Simulation summary

## Ta₂Pt₃ [I4/mmm]
vdW-DF3-opt2 results
calculated band gap: 0.00 eV

## TmP [Fm-3m]
HSE results
remark: 4f levels left out
calculated band gap: 0.00 eV

## Bi₂Se₃ [R3̄c]
r2SCAN+rVV10 results
calculated band gap: 0.83 eV
lab value: Bi2Se3 (tetradymite, R-3m): band gap = 0.27 eV (298 K)

## LiCo2Cl6 [C2/c]
r2SCAN+U+rVV10 results
calculated band gap: 0.00 eV

## Ba2SeH2 [I4/mmm]
HSE results
calculated band gap: 2.98 eV

## KPdPaSe3 [Cmcm]
HSE results
calculated band gap: 1.37 eV

## BN [Fmm2], at p = 2 GPa
evGW0@r2SCAN results
calculated band gap: 4.86 eV
lab value: BN (h-BN, P63/mmc) at ambient pressure: band gap = 5.97 eV (approximate)

## Mg₇(HPO₄)₄(PO₄)₂ [P1̄]
HSE results
calculated band gap: 7.23 eV

## Mg₃IrO₆ [P2₁/c]
HSE results
calculated band gap: 1.53 eV

## Fr₅Br₂I₃ [C2/m]
HISS+SOC results
calculated band gap: 4.46 eV

## TiSe₂ [P6₃mc], +1.6% biaxial strain in (0001), no Poisson relaxation
HSE06+D3(BJ) results
calculated band gap: 0.00 eV
lab value: unstrained TiSe2 (1T, normal state (1x1x1), P-3m1): band gap = 0.08 eV (300 K, ARPES)

## CH₆N₂O₃ [Pbcn]
r2SCAN+rVV10 results
calculated band gap: 5.28 eV